| crystal | symmetry | system | measured | theory | remark | result |
|---|---|---|---|---|---|---|
| SrMgSi2P4 | I-4 | - | - | r²SCAN | - | strongest Raman line 190 cm-1; strongest Raman line percent of area 21; strongest Raman line efficiency 670 ×10⁻⁹ per cm per sr; total Raman efficiency 3200 ×10⁻⁹ per cm per sr; mean electronic permittivity 8.95 |
| AuCrF6 | R-3 | - | - | r2SCAN+U | - | rms displacement at 298 K (Au, c) 0.077 Å; rms displacement at 298 K (Au, perpendicular to c) 0.080 Å; rms displacement at 298 K (Cr, c) 0.074 Å; rms displacement at 298 K (Cr, perpendicular to c) 0.080 Å; rms displacement at 298 K (F, c) 0.119 Å; rms displacement at 298 K (F, perpendicular to c) 0.107 Å |
| CuAu-I ordered InGaAs2 | - | S_As-V_In complex, ordered mixed crystal | - | HSE06 | v_In can rearrange into a lower defect | binding energy (positive if they attract) (Fermi level at the valence band's top) 0.66 eV; binding energy (positive if they attract) (Fermi level at mid-gap) 0.89 eV; binding energy (positive if they attract) (Fermi level at the conduction band's bottom) 1.18 eV; binding energy (positive if they attract) (between neutral defects) 1.28 eV |
| Ba2ZnCd | P4/mmm | using the Ba2ZnIn cell parameters | - | r²SCAN | - | resistivity times mean free path, ρλ (in the basal plane) 15.97 10⁻¹⁶ Ω m²; resistivity times mean free path, ρλ (along c) 15.27 10⁻¹⁶ Ω m² |
| Rb2NpI2Br4 | C2/m | - | - | r2SCAN+rVV10 | - | energy above hull 23 meV/atom; cohesive energy 3.42 eV/atom; density 4.70 g/cm³; formation energy with spin-orbit coupling -1.699 eV/atom |
| SbB3O6 | C2 | - | - | r²SCAN | - | bulk modulus 59 GPa |
| BaCe2CoS5 | I4/mcm | - | - | r²SCAN | - | band centre from the valence band top (filled shells, Co 3d) -3.08 eV; electrons per atom (filled shells, S 3p) 4.8; band centre from the valence band top (filled shells, S 3p) -3.22 eV |
| Ca2(SO3)(SO4) | P-1 | - | - | r2SCAN shifted to the HSE06 gap | - | onset of direct absorption at 1 per μm 6.45 eV; calculated onset above band gap 0.08 eV; onset of direct absorption at 10 per μm 6.66 eV; direct absorption at 589 nm 0.00 per μm; efficiency of an ideal solar cell 0.5 μm thick by direct absorption 0.0 % |
| C6H6ClN3 | P2_1/c | - | - | r2SCAN+rVV10 | - | energy above hull 217 meV/atom; cohesive energy 4.87 eV/atom; density 1.54 g/cm³ |
| RbBiMnI6 | P312 | - | - | r2SCAN + SOC | - | magnetic anisotropy constant 0.033 MJ/m³; magnetic anisotropy energy 0.082 meV per magnetic atom |
| HfSi2As2S2 | P-3m1 | temperature: 300 | - | Boltzmann equation in r2SCAN+D4 | - | mean lattice thermal conductivity at 300 K by the Boltzmann equation in r2SCAN 32.38 W/(m K); lattice thermal conductivity in its worst direction at 300 K by the Boltzmann equation in r2SCAN 0.99 W/(m K); ratio of the lattice thermal conductivity in r2SCAN with dispersion forces at 300 K in the best direction to that in the worst 48.4; mean width of the phonons, as a share of their frequency, in r2SCAN with dispersion forces at 300 K 1.1 %; share of the lattice thermal conductivity that is tunnelling between modes at 300 K by the Boltzmann equation in r2SCAN 0.22 % |
| LaIr | I41md | (110) surface | - | r²SCAN | perhaps lowered by a distortion | surface energy 0.31 J/m² |
| C2H3Cd2N3O5S | C2/c | - | - | r2SCAN+rVV10 | - | hole mass (at 9° from a) 6.2 m_e; hole mass (along b) 7.8 m_e; hole mass (at 9° from the normal to the ab plane) 34 m_e |
| TeSe | P1 | P_Se, at (0.73, 0.77, 0.84), Wyckoff 1a | - | r2SCAN+rVV10 with HSE06 band edges | further charges may be stable | transition level above valence band (+1/-1) 0.08 eV; transition level below conduction band (+1/-1) 0.94 eV |
| Sr5Cr2N6 | C2/c | at 300 K | - | r²SCAN | - | cubic forces at classical thermal displacements percent of harmonic 15; four phonon percent of heat carrying phonons scattering 18; tunnelling percent of conductivity 24 |
| BiSb3Te6 | R-3m | H_i, in the growth regime where the defect forms most readily | - | r2SCAN+rVV10 with HSE06 band edges | - | formation energy with Fermi level in mid gap 1.67 eV |
| Cs2ReCl5F | I4mm | - | - | r2SCAN+rVV10 | - | quadrupole coupling size (Re) 407 MHz; highest NQR line (Re) 122 MHz; field gradient Vzz (F) 11.3 ×10²¹ V/m²; field gradient's asymmetry (F) 0.00 |
| Au7Ga3 | P6_3mc | - | - | r²SCAN | - | resistivity times mean free path along worst axis 24.6 ×10⁻¹⁶ Ω m² |
| TaV5Ir2 | P-4m2 | - | - | r²SCAN | - | bulk modulus 254 GPa |
| La4Y3S8 | C2/m | - | - | r2SCAN+rVV10 | - | elastic constant (C11) 189 GPa; elastic constant (C12) 23.2 GPa; elastic constant (C13) 23.6 GPa; elastic constant (C22) 186 GPa; elastic constant (C23) 23.7 GPa; elastic constant (C33) 185 GPa |
| PdN2F14 | I4/m | - | - | HSE06+D3 | - | volume 13.0 Å³ per atom |
| a-Cu–Zr (58.6 at.% Cu and 41.4 at.% Zr) | - | - | - | r²SCAN | a learned potential made the glass; this method failed its lab check | total thermal conductivity (100 K) 1.97 W/(m K); total thermal conductivity (150 K) 2.76 W/(m K); total thermal conductivity (200 K) 3.51 W/(m K); total thermal conductivity (250 K) 4.25 W/(m K); total thermal conductivity (400 K) 6.45 W/(m K); total thermal conductivity (500 K) 7.94 W/(m K) |
| Cu2PdSn | Pmmn | - | - | r²SCAN | - | colour CIELAB (L*) 74; colour CIELAB (a*) 20; colour CIELAB (b*) 4; colour CIELAB (C*) 20 |
| Rb2NaVCl6 | Fm-3m | - | - | r2SCAN+U+rVV10 | - | energy above hull 0.0 meV/atom; density 2.94 g/cm³ |
| CsMgTlF4 | I4mm | - | - | r2SCAN+D3(BJ) | - | lowest optical phonon at the zone centre (negative if imaginary) 44.68 cm⁻¹; mean electronic relative permittivity 2.720; long-wavelength refractive index (mean over directions) 1.649; birefringence (extraordinary less ordinary index) -0.051 |
| wurtzite cadmium telluride | - | - | CdTe (F-43m): highest zone-centre phonon = 141 cm⁻¹ (Raman scattering) | r²SCAN | without LO-TO splitting | top optical phonon 142 cm⁻¹ |
| Li4NbO4(001) slab | I4/m | outermost layer Li4NbO4, subsurface Li4NbO4 | - | r²SCAN | - | work function 3.72 eV |
| CaLaPd8B2 | P6/mmm | - | - | r²SCAN | - | mean Bader charge (Ca) 1.45 e; mean Bader charge (La) 1.66 e; mean Bader charge (Pd) -0.41 e; mean Bader charge (B) 0.10 e |
| CrPd14Ga | P4/mmm | - | - | r²SCAN | - | lattice constant a 5.512 Å; lattice constant c 7.794 Å |
| ScAg2Zn6 | Immm | - | - | r²SCAN | - | resistivity times mean free path along worst axis 14.7 ×10⁻¹⁶ Ω m² |
| ZrNbVW | F-43m | - | - | HSE06 | - | volume 16.9 Å³ per atom |
| Zn2MgWO6 | P2_1/c | - | - | SevenNet-l3i5 (machine-learned potential) | - | shear modulus (Hill average) 65.01 GPa; Young's modulus (Hill average) 168.9 GPa; highest zone-centre vibration of the computed cell 771.0 cm⁻¹; Poisson's ratio (Hill average) 0.299; longitudinal speed of sound in a polycrystal 5.838 km/s; transverse speed of sound in a polycrystal 3.127 km/s |